Ti₃AlC(100) on top of NiSi(001) by r²SCAN+rVV10 -> interface separation energy 3.31 J m-2, shortest distance across the interface 1.87 Å, Φ(Ti₃AlC) − Φ(NiSi) -0.19 eV
PtNi5 (P-6m2), +1.5% biaxial strain in the (0001) plane, other dimensions held by MEAM (force field) -> frequency of the lowest Γ-point optical mode (negative values denote imaginary frequencies) 57.71 1/cm
KTlNiF₆ (No. 163) by r²SCAN+U -> Curie–Weiss θ -0.48 K
Ca2Ag3TaO6 (C2/m) by r2SCAN meta-GGA -> vibrational contribution to the free energy at 50 K 54 meV per atom, vibrational contribution to the free energy at 100 K 51 meV per atom, vibrational contribution to the free energy at 200 K 36 meV per atom, vibrational contribution to the free energy at 298 K 14 meV per atom, vibrational contribution to the free energy at 600 K -94 meV per atom, vibrational contribution to the free energy at 1000 K -294 meV per atom
AgZn2AlSe4 (I-42m), holes by r²SCAN with spin–orbit coupling -> thermopower at 900 K for a doping level of 1e+18 cm⁻³ 748 μV K⁻¹, thermopower at 900 K for a doping level of 1e+19 cm⁻³ 551 μV K⁻¹, thermopower at 900 K for a doping level of 1e+20 cm⁻³ 356 μV K⁻¹, thermopower at 900 K for a doping level of 1e+21 cm⁻³ 183 μV K⁻¹
YbPtIn (No. 189) by r2SCAN meta-GGA -> calculated electronic band gap Eg with SOC included 0.00 eV
ZnAl₂Te₂Se₂ (No. 5), 300 K by r²SCAN+rVV10 -> cutoff frequency for 50% of the phonon heat transport 39 1/cm, cutoff frequency for 90% of the phonon heat transport 78 1/cm
D03 Fe₃Si by r2SCAN meta-GGA -> 11 component of the elastic stiffness tensor in Voigt notation 185 GPa, 12 component of the elastic stiffness tensor in Voigt notation 169 GPa, 44 component of the elastic stiffness tensor in Voigt notation 129 GPa; vs observed: C11 232 GPa (single crystal, 293 K, ultrasonic), C12 156 GPa (single crystal, 293 K, ultrasonic), C44 135.55 GPa (DO3)
NiAs-type CuSn (No. 194) by r2SCAN meta-GGA -> mean atomic volume 18.6 Å^3/atom; vs observed: volume 19.33 Å³/atom (diffraction)
ZrAuIn (No. 216) by HSE06 hybrid DFT -> mean atomic volume 22.4 Å^3/atom
Ta6WSi (Pm-3) by SevenNet-0 (machine-learned potential) -> bulk modulus B0 213 GPa
Mg₆CdAl (No. 123) by DFT (PBEsol) (remark: without LO-TO splitting) -> highest-frequency Γ mode without LO–TO splitting 263 1/cm
Sc₂AlN₃ (No. 164), -1.5% (0001) biaxial strain, out-of-plane dimension fixed by TASK -> calculated minimum direct band gap 2.622 eV
MgHg₄Te₅ (No. 119) by r²SCAN+rVV10 -> NN Mg–Te separation 2.78 Å, NN Hg–Te separation 2.82 Å
K2MgZnAu2Se4 (C222) by DFT (PBEsol) -> mean electronic dielectric constant ε∞ 6.008, orientationally averaged refractive index in the long-wavelength limit 2.451
LaZn₁₁ (No. 141) by r2SCAN meta-GGA -> 5d-projected local density of states at the Fermi level per eV per lanthanum atom 0.78, 4f-projected local density of states at the Fermi level per eV per lanthanum atom 0.13, 3d-projected local density of states at the Fermi level per eV per zinc atom 0.007